Task: estimate the PET-MAD-S 1.6 (machine-learned potential) result for VPd7 in I4/mmm, #139 (+2% biaxial strain parallel to (110)).
Answer: ΔE vs. the undeformed cell 10.64 meV atom⁻¹ and mean in-plane normal stress in the tension-positive convention 5.644 GPa

Task: estimate the Stillinger-Weber (force field) result for Zn2Cd4Te5Se in Cm, #8.
Answer: modulus of rigidity (Hill average) 21.70 GPa, isotropic Young's modulus in the Voigt–Reuss–Hill (VRH) scheme 56.62 GPa, Γ-point frequency of the computational cell's topmost phonon branch 284.2 cm⁻¹, alloy formation enthalpy from the Cm parent compounds Cd6Te5Se and Zn6Te5Se 6.143 meV atom⁻¹, ν (Hill average) 0.304 and aggregate compressional wave velocity VP 3.647 km s⁻¹

Q: What does DFT-r2SCAN give for SrCuGe in P-6m2?
A: The G-modulus is 27 GPa and the elastic modulus is 71 GPa.

Q: What does r2SCAN+rVV10 give for HCFC-31 (CH2ClF) in P2_1, #4?
A: The formation energy is -0.70 eV/atom.

Task: estimate the G0W0 with spin-orbit coupling result for CdZnSeS in P222_1, #17.
Answer: theoretical E_gap 2.30 eV
Experimentally, Cd0.5Zn0.5S0.5Se0.5 (wurtzite, P63mc) has a band gap of 2.45 eV (film, 300 K, optical transmission).

Task: estimate the DFT-r2SCAN result for L12 AuPd3 in Pm-3m.
Answer: V/N 15.5 Å³/atom

Task: estimate the DFT-HSE06 result for PbHgBr2 in R-3m.
Answer: theoretical direct band gap 2.63 eV, theoretical band gap with SOC 1.75 eV and theoretical minimum vertical band gap in the presence of SOC 2.17 eV

Task: estimate the DFT-r2SCAN result for HfWMn2 in Fm-3m.
Answer: V/N 14.2 Å³/atom

Task: estimate the DFT (LDA) result for Sc2InN3 in Pmmm, #47.
Answer: theoretical E_gap 0.55 eV

Task: estimate the DFT-r2SCAN result for MnFeIrSi in F-43m, #216.
Answer: net magnetization 0.00 μB per atom

Task: estimate the r2SCAN+rVV10 result for In0.39Zn0.32Sn0.29O1.485 glass (remark: a learned potential made the glass).
Answer: mass per unit volume 6.46 g/cm3

Task: estimate the DFT-r2SCAN result for Sr5SeS3Te in Cm.
Answer: frequency of the lowest Γ-point optical mode (negative values denote imaginary frequencies) 67.46 cm⁻¹, mean electronic dielectric constant ε∞ 4.595 and n∞ (orientational average) 2.143

Q: What does DFT-r2SCAN give for Ti2Ta4C3As3 in C2/c, #15?
A: The V/N is 13.8 Å³/atom.

Q: What does DFT-HSE06 give for F on O's site next to N on O's site in cubic Y2O3 in Ia-3 (remark: F_O–N_O(+5) may not be converged)?
A: The pair binding energy ((F_O–N_O)^{5+} from F_O^{+} + N_O^{4+}, positive = bound) is -1.12 eV.

Q: What does Stillinger-Weber (force field) give for HgZn3STe3 in Amm2, #38?
A: The frequency of the lowest Γ-point optical mode (negative values denote imaginary frequencies) is 56.86 cm⁻¹.

Q: What does r2SCAN with HSE06 band edges give for interstitial O in BaAlNbO5 in C2/c (remark: further charges may be stable)?
A: The trap level Et − Ev (2+/+) is 0.82 eV, the trap depth Ec − Et (2+/+) is 3.66 eV, the trap level Et − Ev (+/0) is 1.20 eV, the donor ionization energy (+/0) is 3.28 eV, the trap level Et − Ev (0/2−) is 2.73 eV and the trap depth Ec − Et (0/2−) is 1.75 eV.

Q: What does DFT-r2SCAN give for wurtzite-stannite copper cadmium germanium sulfide in Pmn2_1, #31?
A: The dimensionless Fröhlich coupling strength for electrons is 0.256, the polaron binding energy for electrons is 8.1 meV, the electron polaron mass is 0.16 mₑ, the Frohlich coupling strength for holes is 0.584, the Eb (hole polaron) is 19 meV and the average LO phonon energy is 32 meV.

Task: estimate the r2SCAN+rVV10 result for CsNaSe in P4/nmm, #129 (T/K = 300).
Answer: phonon thermal conductivity along the a axis 1.6 W/m-K, κL along b 1.6 W/m-K and lattice thermal conductivity κl in the c direction 1.0 W/m-K

Task: estimate the DFT-r2SCAN result for Y2RuInC in P4/mmm, #123.
Answer: mean Bader atomic volume of yttrium 15.6 Å^3, mean Bader atomic volume of ruthenium 23.6 Å^3, mean Bader atomic volume of indium 31.2 Å^3 and mean Bader atomic volume of carbon 13.1 Å^3

Task: estimate the r2SCAN+rVV10 result for Rb2KErCl6 in P2_1/c, #14.
Answer: V/N 31.4 Å³/atom

Q: What does r2SCAN+U give for Sr2NiNbO6 in I4/m, #87?
A: The net magnetization is 0.10 μB per atom.

Task: estimate the DFT-r2SCAN result for Ce2Co15Al2 in R-3m, #166.
Answer: G-modulus 52 GPa and elastic modulus 139 GPa

Task: estimate the r2SCAN+rVV10 result for CsGdZnSe3 in Cmcm.
Answer: splitting between the top valence band and the next same-spin band 0.00 eV

Task: estimate the r2SCAN+rVV10 shifted to the HSE06 gap result for LiCa2AcSe4 in P2/m, #10.
Answer: theoretical absorption threshold measured from the band-gap energy 0.93 eV, energy at which direct absorption first reaches 10 per micrometre 3.66 eV, α at 589 nm (direct transitions only) 0.00 per μm and maximum theoretical PV efficiency for a 0.5-micrometer-thick absorber (direct absorption only) 2.6 %